{"compound": "Y5P", "space_group": "R-3m", "method": "SevenNet-l3i5 (machine-learned potential)", "volume per atom [Å3/atom]": 30.0}
{"compound": "SrCaMg₂Cu₄ intermetallic", "space_group": "P4/mmm, #123", "system": "superlattice period 1 + 1", "method": "r2SCAN", "volume per atom [Å3/atom]": 19.7}
{"compound": "Cs₃AgI₂ (cesium silver iodide)", "space_group": "Cmcm, #63", "method": "r2SCAN", "volume per atom [Å3/atom]": 55.3}
{"compound": "In₀.₇Lu₁.₃Si₂O₇", "space_group": "C2/m, #12", "system": "disordered solid solution", "method": "r2SCAN", "volume per atom [Å3/atom]": 12.3}
{"compound": "BS", "space_group": "P6̄2c, #190", "method": "r²SCAN+D4", "volume per atom [Å3/atom]": 14.2}
{"compound": "La₅IrSe₄ (lanthanum iridium selenide)", "space_group": "I4/m, #87", "method": "r2SCAN", "volume per atom [Å3/atom]": 28.7}
{"compound": "Sr₆SbP₂I₃", "space_group": "C2/m, #12", "method": "r²SCAN+rVV10", "volume per atom [Å3/atom]": 35.9}
{"compound": "MoO2Br2", "space_group": "Cc", "method": "r²SCAN+rVV10", "volume per atom [Å3/atom]": 22.4}
{"compound": "wurtzite-derived CdGeN₂", "method": "r²SCAN+rVV10", "volume per atom [Å3/atom]": 13.0}
{"compound": "Sc3SeS2", "space_group": "Cmcm", "method": "SevenNet-l3i5 (machine-learned potential)", "volume per atom [Å3/atom]": 18.9}
{"compound": "ordered Sn₀.₂₅Ge₁.₇₅C", "space_group": "C2, #5", "method": "PET-MAD-S 1.6 (machine-learned potential)", "volume per atom [Å3/atom]": 15.7}
{"compound": "BeMgCd₂Te₄ (beryllium magnesium cadmium telluride)", "space_group": "P4̄2m, #111", "system": "(001) in-plane biaxial strain of +1.6%", "method": "PET-OMAD-S (machine-learned potential)", "volume per atom [Å3/atom]": 30.9}
{"compound": "ZnNbF₆ (zinc niobium fluoride)", "space_group": "P312, #149", "method": "LDA", "volume per atom [Å3/atom]": 11.9}
{"compound": "Mg₂NiCu intermetallic", "space_group": "Fm3̄m, #225", "method": "optPBE-vdW", "volume per atom [Å3/atom]": 14.9}
{"compound": "C₂₆H₂₄Br₂CuN₄O₈", "space_group": "P1̄, #2", "method": "r²SCAN+rVV10", "volume per atom [Å3/atom]": 10.3}
{"compound": "B20 CoSi", "method": "PBEsol", "volume per atom [Å3/atom]": 10.5}
{"compound": "Ca5In2Bi6", "space_group": "Pbam", "method": "r²SCAN+rVV10", "volume per atom [Å3/atom]": 31.5}
{"compound": "NaGeSb", "space_group": "P6₃mc, #186", "system": "(0001) in-plane biaxial strain of +1%", "method": "r²SCAN+SOC", "volume per atom [Å3/atom]": 28.2}
{"compound": "Co₄AgAl₅ intermetallic", "space_group": "P4/mmm, #123", "method": "PET-OMat-S (machine-learned potential)", "volume per atom [Å3/atom]": 12.6}
{"compound": "Cs3Ag3Bi2", "space_group": "R-3m", "method": "r2SCAN", "volume per atom [Å3/atom]": 39.0}
{"compound": "Ba₂(AsO₄)F", "space_group": "P2₁/c, #14", "method": "r²SCAN+rVV10", "volume per atom [Å3/atom]": 17.8}
{"compound": "CaFeNiSi2", "space_group": "F222", "method": "SevenNet-0 (machine-learned potential)", "volume per atom [Å3/atom]": 15.3}
{"compound": "Th3P4-type La₃Se₄", "expt.": "volume = 26.45 Å³/atom (diffraction)", "method": "r²SCANh", "volume per atom [Å3/atom]": 26.9}
{"compound": "In2AlN2As", "space_group": "P3m1", "method": "r2SCAN", "volume per atom [Å3/atom]": 17.5}